Simulation summary

formula  space group  case  method  remark  result
Nb2Ni3Si  P63/mmc  -  r2SCAN  -  magnetic moment 0.51 μ_B/atom
Pb₃STeSe  C2/m  -  PBEsol  -  Hill-averaged shear modulus G$_{H}$ 28.24 GPa; aggregate Young's modulus Y (VRH) 71.61 GPa; max. Γ phonon freq. (computed cell) 187.3 cm^-1; E$_{mix}$ (ref. Pb$_{3}$STe$_{2}$ and Pb$_{3}$SSe$_{2}$, both P-3m1) 13.10 meV per atom; Poisson's ratio (Voigt–Reuss–Hill average) 0.268; longitudinal sound speed in the polycrystalline material 3.296 km/s
CaAl$_{2}$S$_{4}$  Fddd  -  a hybrid's calculation of manganese's light (HSE06 ΔSCF on r2SCAN+U's structure, scaled to measurement)  -  Mn²⁺ emission energy 2.152 eV
Zr$_{6}$WPt  I4/mmm  under uniaxial strain of -2.4% in the [110] direction  PBEsol  without LO-TO splitting  top zone-centre optical mode 200 cm^-1
Sr$_{2}$Mg$_{3}$O$_{5}$  Pmmn  -  r2SCAN  -  ρ 4.20 g/cc; formation energy ΔE$_{cp}$ relative to the most competing phases 69 meV per atom; cohesive energy E$_{c}$ 5.20 eV atom⁻¹
NbRh3Zn2  Cmmm  -  r2SCAN  -  unscreened Drude plasma frequency ħω_p 2.41 eV; minimum unscreened plasma energy over polarizations 2.02 eV; lowest plasmon energy ħω_pl 13.58 eV; solar absorptivity of the opaque material 46 %; T$_{lum}$ (film thickness 10 nm) 19 %; hyperbolic window width 0.00 eV
V$_{3}$MnRu$_{4}$  R-3m  -  r2SCAN  -  shear modulus G 115 GPa; E-modulus 298 GPa; Poisson ratio 0.30; ρ 9.47 g/cc; K 251 GPa; universal anisotropy index A^U 0.02
K$_{2}$LiGaF$_{6}$  Fm-3m  Ni replacing Li  r2SCAN with HSE06 band edges  further charges may be stable  (+3/+2) level's depth below the conduction band minimum 8.24 eV; (+2/+1) level's depth below the conduction band minimum 7.65 eV; (+1/0) level relative to the valence band maximum 6.88 eV; (+1/0) level's depth below the conduction band minimum 2.15 eV
Ruddlesden–Popper Ba$_{3}$Hf$_{2}$S$_{7}$  I4/mmm  -  r2SCAN and r2SCAN+rVV10  -  static dielectric constant ε$_{0}$ 36.5
ZnAl2Se2S2  C2  at 300 K  r2SCAN  -  third- to second-order force ratio F$_{3}$/F$_{2}$ in percent at classical thermal displacements 17; 4ph percentage of the scattering rate of heat-carrying modes 6; coherences' conductivity κ$_{C}$ as a percentage of total lattice thermal conductivity 0.00
BaSnS$_{3}$  Pnma  for T = 600 K  r2SCAN+rVV10  -  cutoff frequency for 50% of the phonon heat transport 42 cm^-1; cutoff frequency for 90% of the phonon heat transport 104 cm^-1
CsSbS$_{2}$  P2$_{1}$/c  holes in the valence band  HSE06 + SOC  -  thermopower S with 1e+18 carriers/cm³ at 900 K 790 uV/K; thermopower S with 1e+19 carriers/cm³ at 900 K 592 uV/K; thermopower S with 1e+20 carriers/cm³ at 900 K 393 uV/K; thermopower S with 1e+21 carriers/cm³ at 900 K 191 uV/K
BaSb2O6  P-31m  N on O's site  r2SCAN with HSE06 band edges  -  zero-phonon energy for hole capture at a centre of charge -1 3.00 eV; E$_{rel}$ (h⁺ capture at q = -1) 1.15 eV; avg. phonon energy (h⁺ capture at q = -1) 55 meV; lower bound on the Huang–Rhys factor S for hole capture in charge state -1 20.9; classical barrier for nonradiative hole capture in charge state -1 0.75 eV; photoluminescence peak energy for radiative recombination of a valence-band hole with the defect in charge state -1 1.85 eV
Ta$_{3}$VRu$_{2}$  P4/mmm  -  r2SCAN  -  5d orbital population per Ta atom (occupied states) 3.9; band center ε_5d − E$_{F}$ of occupied Ta states -3.03 eV; 3d orbital population per V atom (occupied states) 4.0; band center ε_3d − E$_{F}$ of occupied V states -1.54 eV; 4d orbital population per Ru atom (occupied states) 7.3; band center ε_4d − E$_{F}$ of occupied Ru states -3.60 eV
Pd$_{3}$CuZn$_{4}$  P4/mmm  -  r2SCAN  -  hyperbolic window width 0.00 eV; average interband contribution to Im(ε) in the 800–2500 nm range 32
Ba2Bi2O5  P21/c  -  an optimally tuned hybrid (PBE-based)  -  tuned fraction of short-range exact exchange 18.7 %; second central moment of the Wannier function used in the tuning procedure 1.37 Å²
RhSn$_{4}$  I4$_{1}$/acd  (110) slab, 6.6 Å thick layer  r2SCAN+D3(BJ)-ATM  -  density of states within about 0.2 eV of the Fermi energy 0.543 states/eV per atom
Na$_{2}$TlIrF$_{8}$  Cmmm  -  r2SCAN  -  hole effective mass along the a axis 26 mₑ
Y$_{2}$AuGa$_{3}$  Cm  -  r2SCAN  -  net spin moment with SOC 0.38 μB per formula unit
Fe$_{6}$AlSn  P4/mmm  -  r2SCAN  -  wavelength of the reflectance dip 460 nm; minimum reflectance of the dip 48 %
In$_{7}$AlAs$_{8}$  F-43m  -  r2SCAN+rVV10  -  DOS effective mass m$_{d}$* of the conduction band 0.032 mₑ; electron effective density of states (Nc) at 300 K 1.5e+17 cm⁻³; spacing of the two lowest CBs 0.85 eV; hole mass 0.46 mₑ; hole DOS effective mass 1.6 mₑ; N$_{v}$ at 300 K 5.3e+19 cm⁻³
MgHgZn$_{2}$S$_{4}$  I-42m  N replacing S, in the growth environment that most promotes this defect  r2SCAN with HSE06 band edges  further charges may be stable  E$_{f}$(q = +3, E$_{F}$ = E$_{VBM}$) 2.94 eV; E$_{f}$(q = +2, E$_{F}$ = E$_{VBM}$) 3.46 eV; E$_{f}$(q = +1, E$_{F}$ = E$_{VBM}$) 3.63 eV; E$_{f}$(q = -1, E$_{F}$ = E$_{VBM}$) 4.80 eV
CaAg$_{6}$Al$_{6}$  Immm  -  r2SCAN  -  bulk modulus B 90 GPa
TaAl$_{14}$  P4$_{2}$/mnm  -  r2SCAN  -  unscreened Drude plasma frequency ħω_p 4.78 eV; minimum unscreened plasma energy over polarizations 4.16 eV; lowest plasmon energy ħω_pl 16.49 eV; −ε$_{1}$/ε$_{2}$ at 633 nm 0.67; solar absorptivity of the opaque material 21 %; T$_{lum}$ (film thickness 10 nm) 8 %